Computed values

- Ge2Mg (R-3m, #166): DFT (PBEsol) lattice constant a 3.908 Å, lattice constant c 14.02 Å, density 4.555 g/cm³, mean distance to the nearest neighbour 2.648 Å, shortest distance from Mg to another atom 2.855 Å
- Ba2Sb (I4/mmm), -0.5% uniaxial strain along [110]: r2SCAN meta-GGA lattice constant a 5.233 Å, lattice constant c 19.04 Å, density 5.049 g/cm³, mean distance to the nearest neighbour 3.578 Å, shortest distance from Ba to its first shell of neighbours 3.541 Å, longest distance from Ba to its first shell of neighbours 3.814 Å; vs experiment: unstrained Ba2Sb (La2Sb type, I4/mmm): a = 5.22, c = 18.46 Å (X-ray diffraction), density 5.23 g/cm³ (X-ray diffraction)
- Si11Sn (P31m, #157): DFT (PBEsol) lattice constant a 6.729 Å, lattice constant c 6.425 Å
- HfInMg2 (P4/mmm, #123): r2SCAN meta-GGA lattice constant a 4.326 Å, lattice constant c 4.492 Å, density 6.754 g/cm³, mean distance to the nearest neighbour 3.059 Å
- GaN2Ti7 (Fm-3m, #225): r2SCAN meta-GGA lattice constant a 8.255 Å, density 5.111 g/cm³, mean distance to the nearest neighbour 2.235 Å
- NiB (Cmcm), -3% uniaxial strain along [010]: r2SCAN meta-GGA lattice constant a 2.960 Å, lattice constant b 7.088 Å, lattice constant c 2.981 Å, density 7.381 g/cm³, mean distance to the nearest neighbour 1.899 Å, shortest distance from B to its first shell of neighbours 1.773 Å; vs experiment: NiB (oC8, Cmcm): a = 2.93 Å (on the paper's own axes); unstrained NiB (orthorhombic, Cmcm): density 7.17 g/cm³ (theoretical density from lattice)
- K2Hg3Sn2S8 (Aea2): optB88-vdW lattice constant a 19.744 Å, lattice constant b 10.018 Å, lattice constant c 8.439 Å; vs experiment: a = 19.563, b = 9.853, c = 8.467 Å (single crystal, single-crystal X-ray diffraction, on the paper's own axes)
- MgZnSSe (Pmm2): r2SCAN meta-GGA lattice constant a 3.981 Å, lattice constant b 4.016 Å, lattice constant c 5.678 Å, density 3.671 g/cm³, mean distance to the nearest neighbour 2.412 Å, shortest distance from Se to its first shell of neighbours 2.452 Å
- BBr3O7Pb7 (C2/c, #15): r2SCAN0 lattice constant a 16.459 Å, lattice constant b 8.879 Å, lattice constant c 21.498 Å, cell angle β 98.83 degrees
- Mg3Nb6O11 (P-3m1, #164), Nb-site Er (ErNb), 1 out of 12: DFT (PBEsol) lattice constant a 6.052 Å, lattice constant c 7.500 Å, mean distance from the doped site to its 5 nearest neighbours 2.205 Å, change in volume per atom 1.192 %
- Cs2PtTe2 (C2/m, #12): r2SCAN meta-GGA lattice constant a 12.05 Å, lattice constant b 8.450 Å, lattice constant c 4.054 Å, density 6.127 g/cm³, mean distance to the nearest neighbour 3.126 Å, mean distance from Pt to its 4 nearest neighbours 2.665 Å
- ScAlO3 perovskite (Pnma), C substituting for O (site 1 of 2), 4.17% C: HSE06 hybrid DFT lattice constant a 5.207 Å, lattice constant b 7.334 Å, lattice constant c 4.925 Å, mean distance from the doped site to its 4 nearest neighbours 2.113 Å, change in volume per atom 1.681 %